Computed values

phosphorus(V) nitride (Pbam); r2SCAN; incompressibility: 250 GPa [measured: P3N5 (Imm2): bulk modulus 130.3 GPa (powder, high-pressure XRD)]
LaTh2 (R-3m); anisotropic Eliashberg theory in PBEsol; superconducting transition temperature from anisotropic Eliashberg theory: 3.1 K
sodium uranate(V) (Im-3); r2SCAN; calculated minimum vertical gap between the valence and conduction bands: 1.63 eV
SnCl2 (P3); optB86b-vdW; cell volume per atom: 25 Å³ per atom [measured: SnCl2 (Pnma): volume 26.49 Å³/atom (diffraction)]
LuSBr (Pmmn); PBE; calculated minimum vertical gap between the valence and conduction bands: 2.90 eV
Al(CN2)(NH2) (Ima2); PBE; calculated band gap Eg: 3.7 eV
trichlorotriazine (C2/c); HSE06+D3; cell volume per atom: 17 Å³ per atom [measured: C3N3Cl3 (Pmmn): volume 21.63 Å³/atom (diffraction)]
NiAs-type CoSb (P63/mmc); phonons alone in r2SCAN, at 300 K; r2SCAN electron mean free path at 300 K: 9.5 nm
NbNBr2 (P21/m); r2SCAN+D4; volumetric mass density: 3.91 g cm⁻³; formation energy with respect to competing phases: 20 meV per atom
VMo2Mn3C4 (Amm2); PBE; magnetic moment per atom: 0.0 μB/atom
Co2NiSi6 (P-3m1); r2SCAN; magnetic moment per atom: 0.0 μB/atom
Ti2InN (R-3m); r2SCAN with the coupling to phonons; electronic heat capacity coefficient γel (r2SCAN functional): 9.57 mJ/(mol K²)
Ir2RhAg (P3m1); PET-OMat-S (machine-learned potential); ΔHf: 0.1 eV atom⁻¹
ordered Sn0.125Ge0.125Si0.75C (Cm); PET-MAD-S 1.6 (machine-learned potential); cell volume per atom: 11 Å³ per atom
CaCo2Ge2 (I4/mmm); PET-OMAD-S (machine-learned potential); incompressibility: 105 GPa
CsPd4CdTe2 (P4/mmm); r2SCAN; ΔHf: -0.4 eV atom⁻¹
cubic perovskite AgNiF3 (Pm-3m), start: HSE06; G0W0@HSE06; QP energy gap Eg from HSE06-based G0W0: 4.86 eV; smallest direct QP gap between same-spin bands from one-shot GW on HSE06: 4.88 eV; CBM spin splitting ΔE_CBM (G₀W₀/HSE06): 0.00 eV; valence band edge spin splitting (HSE06+G0W0): 0.00 eV
zinc-blende ZnSe; PBEsol; cell volume per atom: 22 Å³ per atom [measured: volume 22.55 Å³/atom (diffraction)]
Fe4Co3Rh (R-3m); r2SCAN; volumetric mass density: 8.71 g cm⁻³; formation energy with respect to competing phases: 20 meV per atom; E_coh: 4.99 eV atom⁻¹; D(EF): 0.47 per eV per atom
In2AlN3 (P-3m1); PBE; cell volume per atom: 11 Å³ per atom
CaSiB5 (P4mm); r2SCAN; magnetic moment per atom: 0.0 μB/atom
YRuB2 (Pnma); r2SCAN+rVV10; cell volume per atom: 12 Å³ per atom
L10 AuCu (P4/mmm), +1.5% biaxial strain in the (001) plane, other dimensions held; PBEsol; in-plane ρλ product: 7.599 10⁻¹⁶ Ω m²; (ρλ)_c: 8.889 10⁻¹⁶ Ω m²; strain-induced change in total energy: 6.779 meV per atom; average in-plane normal stress (+ tensile, − compressive): 4.908 GPa
TlPt2Se3 (P-3m1); HSE06+D3; volumetric mass density: 10.82 g cm⁻³; formation energy with respect to competing phases: -51 meV per atom
AuGa2 (Fm-3m); LDA (VWN); near-Fermi-level density of states (DOS, window half-width ≈ 0.2 eV): 0.312 states/eV per atom; average electron speed at the Fermi level: 11.17 10⁵ m/s
Zr2VCN2 (P3m1); r2SCAN+rVV10; near-Fermi-level density of states (DOS, window half-width ≈ 0.2 eV): 0.389 states/eV per atom
Al3PSb2 (I-4m2); PBE; directional harmonic mean hole mass ⟨1/mh*⟩⁻¹: 0.215 m_e
(010) ordered YSc0.5Ga0.5N2 surface (Cm), 4.9 Å film; PW91; electron work function: 3.4 eV
RbAu (Cmcm); HSE06; calculated minimum vertical gap between the valence and conduction bands: 0.21 eV
RbCr2Cl6 (I-4); r2SCAN+U; largest local moment: 3.38 μB; μ0M: 0.37 T; energetic preference for ferromagnetism over the lowest-lying alternative ordering: 5 meV per magnetic atom
Sn3SSe5 (Cm), two-dimensional crystal, 2 layers; PBE+D3(BJ); calculated minimum direct band gap: 0.711 eV [measured: bulk Sn3SSe5 (alloy, P-3m1): optical gap 1.41 eV (300 K, piezoreflectance)]
EuNi2Pt3H3 (P6mm); r2SCAN; incompressibility: 152 GPa